Simulation summary

| Formula | Symmetry | System | Theory | Remark | Result | experimental value |
|---|---|---|---|---|---|---|
| hexagonal Co1 In2 Mg6 | P-62m | - | r2SCAN | - | formation energy -0.02 eV per atom | - |
| hexagonal Hf1 P4 V6 | P-6m2 | v_V× center (11-fold site), 33-atom supercell | r2SCAN+SOC | doubtful: the average over energy may be far from the value at the Fermi level itself, and can even change the other way | mean density of states in a window of roughly ±0.4 eV centred on EF 0.801 states/eV per atom | - |
| monoclinic Hf3 N2 O3 | Cm | S_N center, 2a site (0.62, 0, 0.69), most favorable growth conditions for the defect | r2SCAN with HSE06 band edges | - | formation energy (EF = Eg/2) 1.86 eV | - |
| Ba5Sr6 | Immm | - | r2SCAN | - | formation energy 0.06 eV per atom | - |
| tetragonal Ge2 Pt2 U1 | P4/nmm | - | PBEsol+SOC | - | total magnetic moment per atom 0.34 μB per atom | - |
| Ba5Ag2Sn | I4/mcm | - | r2SCAN | - | energy of cohesion 2.79 eV per atom; ρ 5.15 g/cm³ | - |
| rhombohedral Br6 Ca1 K1 Na1 Sr1 | R3 | - | HSE06 | - | computed VBM–CBM gap 5.70 eV | - |
| rhombohedral Mg4 Se3 Te1 | R3m | V_Te center | r2SCAN+rVV10 with HSE06 band edges | - | emission FWHM at room temperature for electron capture in charge state +1 0.51 eV | - |
| cubic Hf4 O1 V2 | Fd-3m | - | r2SCAN | - | largest site-resolved magnetic moment 1.87 μB; saturation magnetisation μ_0M_s 0.00 T; magnitude of the spin polarisation P at the Fermi energy 0.00 %; energy gain of the FM state over the most stable alternative spin configuration -41 meV per magnetic atom | - |
| trigonal Ag2 Ba3 P4 Zn2 | P-3m1 | - | r2SCAN+rVV10 | - | CIELAB lightness L* 70; CIE a* -3; b* value 4; CIELAB chroma C* 5 | - |
| tetragonal Cu9 F60 Ta10 | I4/m | element: Cu | r2SCAN+U+V (U and V by linear response) | - | maximum local magnetic moment (r2SCAN+U+V) 0.85 μB | - |
| tetragonal B2 W3 | P4/mbm | - | r2SCAN | - | elongation of the equilibrium morphology 1; Wulff shape flatness 1.06; average surface energy of the equilibrium crystal shape 2.95 J/m2; energy of formation of a 5 nm nanocrystal -0.011 eV per atom; degree of sphericity of the equilibrium crystal habit 0.95 | - |
| orthorhombic Hg1 Mg3 Se4 | Pmn2_1 | - | r2SCAN and r2SCAN+rVV10 | - | highest infrared-active longitudinal optical mode frequency 333 1/cm | - |
| Cs2CoPd2S4 | Fmmm | - | r2SCAN+rVV10 | - | largest on-site spin moment (sphere-integrated) 1.07 μB | - |
| tetragonal Ba1 F5 I1 Pb2 | P4/nmm | - | r2SCAN | - | average Bader volume per Ba atom 23.1 Å^3; average Bader volume per Pb atom 22.8 Å^3; average Bader volume per I atom 45.6 Å^3; average Bader volume per F atom 13.8 Å^3 | - |
| rhombohedral In4 Ni1 Pd2 Sr1 | R-3m | - | r2SCAN | - | bulk elastic modulus 65 GPa | - |
| rhombohedral Al1 Ga1 O2 | R-3m | hole-type charge carriers | r2SCAN with spin–orbit coupling | The undoped crystal's own electrons and holes change the coefficient by 10 μV/K or more up to 10¹⁹ per cm³ at 300 K, up to 10²⁰ at 600 K and up to 10²⁰ at 900 K, and the second set's often at heavier doping and lower temperature too. Those values hang on the overlap, and on giving electrons and holes the same relaxation time. r2SCAN can close a real gap. HSE06 gives these bands a gap of 0.08 eV | maximum power factor divided by relaxation time at room temperature 9.3 ×10¹⁰ W/(m K² s); maximum power factor divided by relaxation time at 600 K 14 ×10¹⁰ W/(m K² s); maximum power factor divided by relaxation time at 900 K 16 ×10¹⁰ W/(m K² s) | - |
| orthorhombic Se1 Si1 | Cmc2_1 | - | DD-RSH-CAM with spin-orbit coupling | - | computed difference between the lowest direct and fundamental band gaps (E_dir − Eg) in DD-RSH-CAM 0.14 eV | - |
| K5VI8 | Cmmm | - | r2SCAN+U+rVV10 | - | valence band edge splitting ΔEv between spin channels 0.03 eV; spin splitting between the conduction band edges 1.27 eV | - |
| orthorhombic Ba1 Cs1 P1 S4 | Pnma | - | r2SCAN+rVV10 | - | electric field gradient Vzz at Cs -6.04 ×10²¹ V/m²; Cs-site field-gradient asymmetry parameter 0.66; modulus of the cesium nuclear quadrupole coupling e²Qq/h 0.501 MHz; max. NQR freq. (Cs) 0.102 MHz; electric field gradient Vzz at Ba -5.89 ×10²¹ V/m²; Ba-site field-gradient asymmetry parameter 0.41 | - |
| tetragonal Ir2 La1 Sc2 | I4/mmm | - | r2SCAN | - | unscreened plasma frequency 3.49 eV; rms Fermi velocity ⟨v_F²⟩^(1/2) 4.22 ×10⁵ m/s; product of electrical resistivity ρ and carrier mean free path λ 18.1 ×10⁻¹⁶ Ω m²; minimum plasma energy ħω_p 3.38 eV; maximum plasma frequency 3.72 eV; resistivity–mean free path product along the best axis 14.7 ×10⁻¹⁶ Ω m² | - |
| monoclinic Ni2 Pt1 S6 | C2/m | - | r2SCAN+rVV10 | - | phonon contribution to the Helmholtz free energy (T = 50 K) 48 meV per atom; phonon contribution to the Helmholtz free energy (T = 100 K) 46 meV per atom; phonon contribution to the Helmholtz free energy (T = 200 K) 35 meV per atom; phonon contribution to the Helmholtz free energy (T = 298 K) 15 meV per atom; phonon contribution to the Helmholtz free energy (T = 600 K) -86 meV per atom; phonon contribution to the Helmholtz free energy (T = 1000 K) -279 meV per atom | - |
| rhombohedral Cl8 Mg1 Rb3 Tl3 | R-3m | - | r2SCAN+rVV10 | - | energy separation between the two highest valence bands 0.00 eV | - |
| tetragonal Cl5 Fe1 K3 | I422 | - | r2SCAN+U+rVV10 shifted to the HSE06 gap | - | no(589 nm) 1.67; real part of the refractive index for E ∥ c at 589 nm 1.68 | - |
| V2MnGe | Ama2 | - | r2SCAN | - | Curie point Tc 642 K; TMF 1190 K; Weiss constant θ -1300 K; bandwidth of spin-wave excitations 940 meV | - |
| monoclinic Sb2 Se3 | P2_1/m | - | PBEsol | - | formation energy -0.22 eV per atom | Sb2 Se3 (Pnma): formation enthalpy -128 kJ/mol (at 298.15 K, by direct synthesis calorimetry) |
| tetragonal Al17 Au3 La5 | I4mm | - | r2SCAN | - | 3p orbital population per Al atom (occupied states) 2.2; centroid of the occupied Al 3p PDOS (EF = 0) -3.35 eV | - |
| orthorhombic Al1 Ca1 Cs1 F6 | Imma | - | r2SCAN | - | electron density-of-states effective mass 0.52 m_e; conduction band effective density of states Nc at room temperature 9.4e+18 per cm³; energy offset of the second conduction band from the first 1.39 eV; effective mass (holes) 9.0 m_e; valence-band density-of-states effective mass 9.9 m_e; hole effective density of states (Nv) at room temperature 7.9e+20 per cm³ | - |
| hexagonal Al2 Y1 | P6/mmm | (0001) plane strained biaxially by +2% | r2SCAN | without LO-TO splitting | ω_max(Γ) 341 1/cm | - |
| orthorhombic Br2 Cl2 Ge1 Na2 | Cmmm | uniaxially strained by +3% along [010] | AM05 | - | softest optical mode frequency at q = 0 (negative if unstable) 30.09 1/cm | - |
| rhombohedral K1 S6 Sb1 Te2 | R3 | - | r2SCAN+rVV10 | - | electric field gradient Vzz at K -0.177 ×10²¹ V/m²; K-site field-gradient asymmetry parameter 0.00; modulus of the potassium nuclear quadrupole coupling e²Qq/h 0.258 MHz; max. NQR freq. (K) 0.129 MHz; electric field gradient Vzz at Sb -10.9 ×10²¹ V/m²; Sb-site field-gradient asymmetry parameter 0.00 | - |
| alpha-LiIO3 | - | - | r2SCAN | - | phonon contribution to the Helmholtz free energy (T = 50 K) 65 meV per atom; phonon contribution to the Helmholtz free energy (T = 100 K) 63 meV per atom; phonon contribution to the Helmholtz free energy (T = 200 K) 52 meV per atom; phonon contribution to the Helmholtz free energy (T = 298 K) 33 meV per atom; phonon contribution to the Helmholtz free energy (T = 600 K) -60 meV per atom; phonon contribution to the Helmholtz free energy (T = 1000 K) -239 meV per atom | - |